{"formula": "C9H5ClNO2 (P21/c, 72 atoms per cell, 300 K, diffraction)", "source": "measured", "cell volume V [Å³]": 773}
{"formula": "MnCu2Sn (Fm-3m, Z = 4, diffraction)", "source": "measured", "cell volume V [Å³]": 234}
{"formula": "MgTi2O4 (spinel, Fd-3m, Z = 8, normal spinel)", "source": "measured", "cell volume V [Å³]": 608}
{"formula": "YRh4Ge2 (Pnma, 28 atoms per cell, X-ray diffraction)", "source": "measured", "cell volume V [Å³]": 433}